[r2SCAN] orthorhombic RhRuNiTi (Pmmm): heat of formation = -0.45 eV/atom
[AM05] tetragonal ZnRh2Ge (P4/mmm): heat of formation = -0.51 eV/atom
[PBEsol] MgZn2-type Ru2Gd: heat of formation = -0.23 eV/atom; vs experimental value: formation enthalpy = -0.2249 eV/atom (powder, direct synthesis calorimetry)
[HSE06] cubic SnCoMnTi (F-43m): heat of formation = 0.12 eV/atom
[r2SCAN] orthorhombic PtNi3Nb4 (Fmm2): heat of formation = -0.25 eV/atom
[r2SCAN] orthorhombic MnK2Se2 (Ibam) (remark: not the ground state): heat of formation = -1.27 eV/atom
[r2SCAN] tetragonal GaCu4Pd5 (P4/mmm): heat of formation = -0.27 eV/atom
[HSE06] orthorhombic AlZr3 (Pmmn) (remark: doubtful: it includes the strain energy of another functional's geometry): heat of formation = -0.28 eV/atom